| compound | space group | system | functional | average volume per atom [A^3/atom] | expt. |
|---|---|---|---|---|---|
| triclinic Sb₅As₃O₁₂ | #1 | - | GGA-PBE | 20 | - |
| orthorhombic AlCrO₂(OH)₂ | #26 | - | GGA-PBE | 8 | - |
| Li2Ce4N4Se3 | R3m | - | r2SCAN+rVV10 | 18 | - |
| HfNi2Si2 | I4/mmm | - | r²SCAN | 13 | - |
| germanium (Ge) | - | - | PET-OMAD-S (machine-learned potential) | 23 | volume = 22.63 Å³/atom (diffraction) |
| LaAg3F12 | R-3 | - | r²SCAN | 14 | - |
| tetragonal NaInSe₂ | #140 | - | PET-OMAD-S (machine-learned potential) | 25 | NaInSe2 (R-3m): volume = 23.79 Å³/atom (diffraction) |
| tetragonal LaAgSb₂ | #129 | - | r²SCAN | 27 | - |
| LaBiOS2 | P4/nmm | - | r2SCANh | 23 | - |
| orthorhombic GdU₂O₆ | #44 | - | r2SCAN+U | 13 | - |
| rhombohedral CaNiPt₃O₈ | #166 | - | r2SCAN+U | 14 | - |
| rock-salt scandium monoselenide | - | - | GGA-PBEsol | 20 | volume = 20.09 Å³/atom (diffraction) |
| orthorhombic manganese(III) oxide (Mn₂O₃) | #51 | - | r²SCAN | 10 | Mn2O3 (Ia-3): volume = 10.44 Å³/atom (diffraction) |
| cubic iridium disulfide (IrS₂) | #205 | - | r²SCAN | 16 | IrS2 (Pnma): volume = 16.54 Å³/atom (diffraction) |
| tetragonal LiVH₂ | #123 | spin polarization neglected | r²SCAN | 8 | - |
| indium nitride (InN) | - | at a pressure of 15 GPa | PBEsol+D3(BJ) | 14 | InN (P63mc) at ambient pressure: volume = 15.39 Å³/atom (diffraction) |
| Na6MgSi8 | Pa-3 | - | r²SCAN | 26 | - |
| NiAg3 | P-6m2 | - | PET-OMat-S (machine-learned potential) | 16 | - |
| RbLa2I5 | I4/mcm | - | r2SCAN+rVV10 | 38 | - |
| orthorhombic Y₂MgS₄ | #36 | - | r²SCAN | 22 | - |
| H-phase Ti₂AlC | - | at a pressure of 5 GPa | DFT-LDA | 13 | - |
| monoclinic Cs₃Ni₂O₅ | #12 | - | r2SCAN+U | 20 | - |
| orthorhombic ScBC₅ | #26 | - | GGA-PBE | 9 | - |
| orthorhombic KBaInAs₂ | #36 | - | HSE | 32 | - |